DFT results

compound & space group & system & theory & volume [Å³/atom] & experiment \\
\hline
Hf3Ge2B4 & #164 & - & DFT-PBE & 13.0 & - \\
orthorhombic SiS2 & Ibam & - & PBE+D3(BJ) & 23.6 & volume = 24.65 Å³/atom (diffraction) \\
Re3Ir & P63/mmc & - & DFT-r2SCAN & 14.5 & - \\
CsFe2P2 & #139 & - & r2SCAN+rVV10 & 21.5 & - \\
MnP-type palladium monogermanide & - & under uniaxial strain of -0.75% in the [001] direction & PET-OMAD-S (machine-learned potential) & 15.8 & unstrained PdGe (Pnma): volume = 15.75 Å³/atom (diffraction) \\
Sr2Au5Cd12 & #166 & - & DFT-r2SCAN & 22.1 & - \\
hieratite (potassium fluorosilicate) & - & - & optB86b-vdW & 14.3 & volume = 14.99 Å³/atom (diffraction) \\
LiPb2Sn & #225 & - & DFT-r2SCAN & 27.0 & - \\
K2Ge2O5 & R3 & - & DFT-r2SCAN & 15.6 & - \\
alpha-lithium oxide & - & - & revPBE & 8.8 & volume = 8.18 Å³/atom (diffraction) \\
VFe2BeB4 & #47 & - & DFT-PBE & 8.0 & - \\
PbLaAlTiO6 & #146 & - & DFT-r2SCAN & 11.5 & - \\
fluorite-type platinum dialuminide & - & (110) plane strained biaxially by +4.5% & DFT-PBEsol & 17.4 & unstrained PtAl2 (Fm-3m): volume = 17.20 Å³/atom (diffraction) \\
CuZn3 & #63 & - & DFT-r2SCAN & 13.2 & - \\
NiCo2Si6 & #71 & - & DFT-PBE & 13.0 & - \\
rock-salt SrS & Fm-3m & - & DFT-PBEsol & 26.7 & volume = 27.27 Å³/atom (diffraction) \\